Simulation summary

tetragonal SrIr₂In₂ (No. 129), (100) facet, 9.0 Å slab | TASK | electronic DOS in a window of about ±0.2 eV centered on the Fermi energy 0.519 states/eV per atom
tetragonal CeCu₂Si₂ (No. 139), at 8 GPa | PBEsol | electronic DOS in a window of about ±0.2 eV centered on the Fermi energy 1.037 states/eV per atom
rhombohedral Sr₂OsBiO₆ (No. 148) | PBEsol+SOC | electronic DOS in a window of about ±0.2 eV centered on the Fermi energy 0.229 states/eV per atom | largest atomic spin magnetic moment 1.640 Bohr magnetons | largest orbital moment magnitude on any atom 0.136 Bohr magnetons
orthorhombic Ni₂Al (No. 36), at 5 GPa | PBEsol | electronic DOS in a window of about ±0.2 eV centered on the Fermi energy 0.730 states/eV per atom
rhombohedral Ti₆GaN (No. 148) | LDA | electronic DOS in a window of about ±0.2 eV centered on the Fermi energy 1.008 states/eV per atom
IrAlO4 (Cmmm), (100) surface, 12.4 Å film | PBEsol | electronic DOS in a window of about ±0.2 eV centered on the Fermi energy 0.483 states/eV per atom
orthorhombic AgAu₂Fe₄ (No. 65) | r2SCAN | electronic DOS in a window of about ±0.2 eV centered on the Fermi energy 0.671 states/eV per atom | spin polarisation in the vicinity of the Fermi level -59.14 % | largest atomic spin magnetic moment 2.857 Bohr magnetons
B2 AlY | optB88-vdW | electronic DOS in a window of about ±0.2 eV centered on the Fermi energy 0.381 states/eV per atom | average vF 5.543 10⁵ m/s | Voigt–Reuss–Hill shear modulus 32.46 GPa | Hill Young's modulus EH 83.26 GPa | elastic stiffness constant C11 80.07 GPa | elastic stiffness constant C12 55.64 GPa
orthorhombic ScZnIn₂ (No. 63) | mBEEF | electronic DOS in a window of about ±0.2 eV centered on the Fermi energy 0.340 states/eV per atom
rhombohedral Hf₅C₃P₂ (No. 166) | r2SCAN | electronic DOS in a window of about ±0.2 eV centered on the Fermi energy 0.276 states/eV per atom
cubic ZrNbVW (No. 216), in the unit cell of TiNbVW | mBEEF | electronic DOS in a window of about ±0.2 eV centered on the Fermi energy 1.287 states/eV per atom | average vF 4.649 10⁵ m/s
trigonal SrMgNi₂Si₂ (No. 164) | HSE06 | electronic DOS in a window of about ±0.2 eV centered on the Fermi energy 0.290 states/eV per atom
Mg2ScPd2 (P-3m1), (0001) surface, 11.0 Å film | PBEsol (remark: doubtful) | electronic DOS in a window of about ±0.2 eV centered on the Fermi energy 0.573 states/eV per atom
tetragonal TiNb₂Sb (No. 131) | HSE06 | electronic DOS in a window of about ±0.2 eV centered on the Fermi energy 0.732 states/eV per atom
tetragonal MgAlIn₂ (No. 119), (001)-plane biaxial strain: +3%, cell clamped out of plane | HSE06 (remark: doubtful: the k-mesh, or the interpolation on it, may be too coarse) | electronic DOS in a window of about ±0.2 eV centered on the Fermi energy 0.383 states/eV per atom | average vF 12.79 10⁵ m/s
UCu2Si2 (I4/mmm) | PBEsol+SOC | electronic DOS in a window of about ±0.2 eV centered on the Fermi energy 1.404 states/eV per atom | largest atomic spin magnetic moment 1.712 Bohr magnetons | largest orbital moment magnitude on any atom 2.115 Bohr magnetons [experiment: ordered moment = 2 μB (for U, neutron powder diffraction)]
tetragonal V₇Ru (No. 139) | SOGGA11 | electronic DOS in a window of about ±0.2 eV centered on the Fermi energy 1.272 states/eV per atom
cubic CuZnBi (No. 216), in the unit cell of CuSnBi | HSE06 | electronic DOS in a window of about ±0.2 eV centered on the Fermi energy 0.352 states/eV per atom | average vF 10.12 10⁵ m/s
Zr4GaCdC2 (P-6m2) | LAK | electronic DOS in a window of about ±0.2 eV centered on the Fermi energy 0.428 states/eV per atom
tetragonal Li₂CaZrAs₄ (No. 99), (110)-plane biaxial strain: +1.5% | LAK | electronic DOS in a window of about ±0.2 eV centered on the Fermi energy 0.312 states/eV per atom | strain energy Es 2.939 meV per atom | mean in-plane stress (negative in compression) 1.660 GPa
BaBiAs (P21/m) | r2SCAN+SOC (remark: doubtful) | electronic DOS in a window of about ±0.2 eV centered on the Fermi energy 0.338 states/eV per atom
orthorhombic MgCd₃Se₃Te (No. 25), (001)-plane biaxial strain: +1%, cell clamped out of plane | r2SCAN (remark: doubtful: the average over energy may be far from the value at the Fermi level itself, and can even change the other way) | electronic DOS in a window of about ±0.2 eV centered on the Fermi energy 0.110 states/eV per atom
orthorhombic GdCoAl₂ (No. 65) | PBEsol | electronic DOS in a window of about ±0.2 eV centered on the Fermi energy 0.736 states/eV per atom | spin polarisation in the vicinity of the Fermi level 1.42 % | largest atomic spin magnetic moment 6.825 Bohr magnetons
trigonal PdAuAl₂ (No. 164) | PBEsol | electronic DOS in a window of about ±0.2 eV centered on the Fermi energy 0.447 states/eV per atom | average vF 8.183 10⁵ m/s